Calculated properties

Compound & Symmetry & Case & Theory & Result & measured \\
\hline
Mn2PdO6 & C2/m & T = 300 K & r2SCAN+U+rVV10 & frequency below which heat is carried (50%) 120 cm-1; frequency below which heat is carried (90%) 252 cm-1 & - \\
Nb2S9 & P-1 & - & r2SCAN+rVV10 & nearest neighbours (S–S) 2.04 Å; nearest neighbours (Nb–S) 2.47 Å & - \\
Co5AlO8 & R-3m & - & r2SCAN+U & mean Bader charge (Co) 1.46 e; mean Bader charge (Al) 2.58 e; mean Bader charge (O) -1.23 e & - \\
CsNa2SbS4 & I-42m & - & r2SCAN+rVV10 shifted to the HSE06 gap & onset of direct absorption at 1 per μm 3.74 eV; computed onset above band gap 0.18 eV; onset of direct absorption at 10 per μm 3.97 eV; direct absorption at 589 nm 0.00 per μm; efficiency of an ideal solar cell 0.5 μm thick by direct absorption 0.4 % & - \\
GeBiSbSe4 & Pm & - & HSE06 & computed band gap 0.4 eV & - \\
stannite Cu2CoSnSe4 & - & T = 300 K & r²SCAN & frequency below which heat is carried in 100 nm grains (50%) 49 cm-1; frequency below which heat is carried in 100 nm grains (90%) 96 cm-1 & - \\
YMg30CrO32 & P4/mmm & - & r2SCAN+U & mean Bader basin volume (Y) 11.0 Å³; mean Bader basin volume (Mg) 4.5 Å³; mean Bader basin volume (Cr) 11.2 Å³; mean Bader basin volume (O) 14.3 Å³ & - \\
Ta2WB6 & R-3m & - & PBEsol & lowest optical phonon at the zone centre (negative if imaginary) 77.09 cm⁻¹ & - \\
CdSiAsP & I212121 & As on Si's site & r2SCAN with HSE06 band edges & emission width at 300 K (hole capture at charge 0) 0.25 eV & - \\
Ag2MnAlSe4 & I-4 & - & r2SCAN+rVV10 & log moment slope with log volume 0.51; hydrostatic bulk modulus 58.9 GPa & - \\
SrPrCuSe3 & Pnma & - & r2SCAN+rVV10 & quadrupole coupling size (Cu) 4.51 MHz; highest NQR line (Cu) 2.27 MHz & - \\
Ba2Pt6GaSi & R-3m & - & r²SCAN & absorption of a small sphere in water (400 to 700 nm) 16 μm²/μm³; absorption of a small sphere in water (700 to 1350 nm) 5.7 μm²/μm³ & - \\
VO2 & P1 & - & r2SCAN+U & other spins edge below the valence band top 1.77 eV; other spins edge above the conduction band bottom 0.93 eV & - \\
SrPbCdO2Br2 & Cm & - & r²SCAN & elastic constant (C44) 18.8 GPa; elastic constant (C55) 14.5 GPa; elastic constant (C66) 18.5 GPa; elastic constant (C15) -5.7 GPa; elastic constant (C25) -0.8 GPa; elastic constant (C35) -3.8 GPa & - \\
LaCu3As2 & C2/m & - & r²SCAN & net moment 0.0 μB/atom & - \\
BaMo6Se8 & R-3 & - & r²SCAN & plasma frequency 1.05 eV; rms Fermi velocity 1.38 ×10⁵ m/s; resistivity times mean free path 69.6 ×10⁻¹⁶ Ω m²; lowest plasma frequency 1.02 eV; highest plasma frequency 1.12 eV; resistivity times mean free path along best axis 67.6 ×10⁻¹⁶ Ω m² & - \\
Ba2CuSi & Amm2 & - & r²SCAN & nearest neighbours (Cu–Si) 2.30 Å; nearest neighbours (Ba–Cu) 3.29 Å; nearest neighbours (Ba–Si) 3.29 Å & - \\
PbUO2(SeO3)2 & Pmc2_1 & H(i), growth conditions giving the lowest defect formation energy & r2SCAN with HSE06 band edges & formation energy with Fermi level at valence band top (charge +1) -1.10 eV; formation energy with Fermi level at valence band top (charge 0) 0.79 eV; formation energy with Fermi level at valence band top (charge -1) 4.58 eV & - \\
Ba2PuO2(PO4)2 & C2/m & - & r²SCAN & computed band gap 1.6 eV & - \\
ScCu4ZnGa2 & R-3m & - & r²SCAN & resistivity times mean free path along worst axis 9.45 ×10⁻¹⁶ Ω m² & - \\
pyrite-type PtO2 & - & - & r²SCAN & shear modulus 148 GPa; Young's modulus 378 GPa; Poisson ratio 0.28; density 12.7 g/cm³; hydrostatic bulk modulus 289 GPa; universal anisotropy index 0.36 & bulk modulus = 314 GPa; PtO2 (phase not stated): density = 10200 kg/m³, or 10.2 g/cm³ (298 K) \\
Sc6TeO12 & R-3 & p-type transport & r2SCAN with spin–orbit coupling & Seebeck coefficient at 900 K (doping 1e+18 per cm³) 874 μV/K; Seebeck coefficient at 900 K (doping 1e+19 per cm³) 676 μV/K; Seebeck coefficient at 900 K (doping 1e+20 per cm³) 477 μV/K; Seebeck coefficient at 900 K (doping 1e+21 per cm³) 279 μV/K & - \\
NiPd2Se4 & C2/m & - & r²SCAN & resistivity times mean free path along worst axis 21.0 ×10⁻¹⁶ Ω m² & - \\
Cs2RuCl6 & Fm-3m & - & PBEsol & net moment 0.2 μB/atom & - \\